{"compound": "TaSiC2", "space_group": "P3m1", "method": "PET-MAD-S 1.6 (machine-learned potential)", "E_f [eV per atom]": -0.1}
{"compound": "CaGaGe", "space_group": "P-6m2", "method": "DFT-r2SCAN", "E_f [eV per atom]": -0.6}
{"compound": "CoWCl5", "space_group": "C2/m", "method": "r²SCAN+U+rVV10", "E_f [eV per atom]": -1.1}
{"compound": "chalcopyrite NaPN2", "space_group": "I-42d", "method": "DFT-PBEsol", "E_f [eV per atom]": -0.8}
{"compound": "3R-Lu2CCl2", "method": "r²SCAN+rVV10", "E_f [eV per atom]": -1.9}
{"compound": "Nb5Ir5Ga3As2", "space_group": "I-4m2", "method": "DFT-r2SCAN", "E_f [eV per atom]": -0.7}
{"compound": "LaRh6InGe3", "space_group": "P-6m2", "method": "DFT-r2SCAN", "E_f [eV per atom]": -0.6}
{"compound": "Cr2VF6", "space_group": "P2_1/c", "method": "r²SCAN+U", "E_f [eV per atom]": -2.8}
{"compound": "Na2CN2", "space_group": "C2/m", "method": "DFT-r2SCAN", "E_f [eV per atom]": -0.6}
{"compound": "Ce2Mg14Hg3", "space_group": "R-3m", "method": "DFT-PBE", "E_f [eV per atom]": -0.1}
{"compound": "Ta3N4", "space_group": "I-43d", "method": "DFT-PBE", "E_f [eV per atom]": -0.7}
{"compound": "NbMo4Si3", "space_group": "C2/m", "method": "DFT-PBE", "E_f [eV per atom]": -0.5}
{"compound": "LaZrSb", "space_group": "P4/nmm", "method": "DFT-PBE", "E_f [eV per atom]": -0.8}
{"compound": "Ba4Mn2Fe2O9", "space_group": "P2", "method": "DFT-r2SCAN", "E_f [eV per atom]": -2.3}
{"compound": "IrTe6Cl3", "space_group": "R-3c", "method": "r²SCAN+rVV10", "E_f [eV per atom]": -0.4}
{"compound": "Y2Sc5Cl10", "space_group": "C2/m", "method": "DFT-r2SCAN", "E_f [eV per atom]": -2.0}
{"compound": "Li9Mn2N2Cl7", "space_group": "Immm", "method": "DFT-r2SCAN", "E_f [eV per atom]": -1.6}
{"compound": "NaTl(IO3)2", "space_group": "R3", "method": "r²SCANh", "E_f [eV per atom]": -0.7}
{"compound": "Mg2Zn11", "space_group": "Pm-3", "method": "DFT-PBEsol", "E_f [eV per atom]": -0.1, "experiment": "formation enthalpy = -116.5 kJ/mol (298 K, acid solution calorimetry)"}
{"compound": "HfNb4SnC4", "space_group": "R-3m", "method": "DFT-r2SCAN", "E_f [eV per atom]": -0.7}
{"compound": "Al2Cu", "space_group": "P-3m1", "method": "SevenNet-l3i5 (machine-learned potential)", "E_f [eV per atom]": -0.1, "experiment": "Al2Cu (I4/mcm): formation enthalpy = -9.75 kcal/mol (298 K)"}
{"compound": "NaMgAlF6", "space_group": "Pc", "method": "DFT-r2SCAN", "E_f [eV per atom]": -3.7}
{"compound": "Lu2TiO5", "space_group": "P2_1/m", "method": "DFT-PBE", "E_f [eV per atom]": -3.4}
{"compound": "BP", "space_group": "P-6m2", "method": "DFT-PBEsol", "E_f [eV per atom]": 0.8, "experiment": "BP (F-43m): formation enthalpy = -115.5 kJ/mol (298 K, fluorine combustion calorimetry)"}
{"compound": "MnFe4Al8", "space_group": "I4/mmm", "method": "DFT-r2SCAN", "E_f [eV per atom]": -0.2}
{"compound": "K2Ag2BH4", "space_group": "R3m", "method": "r²SCAN+rVV10", "E_f [eV per atom]": -0.2}
{"compound": "CsPt3Pb3Bi", "space_group": "R-3m", "method": "DFT-r2SCAN", "E_f [eV per atom]": -0.3}
{"compound": "SeBr2", "space_group": "Pnn2", "method": "r²SCAN+D4", "E_f [eV per atom]": 0.0}
{"compound": "Cs2Cd3Te4", "space_group": "Ibam", "method": "DFT-r2SCAN", "E_f [eV per atom]": -0.9}
{"compound": "CaYGeH", "space_group": "P-6m2", "method": "PET-OMAD-S (machine-learned potential)", "E_f [eV per atom]": -0.5}
{"compound": "SbTeI", "space_group": "P3m1", "method": "r²SCAN+rVV10", "E_f [eV per atom]": -0.3, "experiment": "SbTeI (C2/m): formation enthalpy = -55.9 kJ/mol (at 298 K, by electromotive force measurements)"}
{"compound": "ScCuBe4", "space_group": "F-43m", "method": "DFT-r2SCAN", "E_f [eV per atom]": 0.0}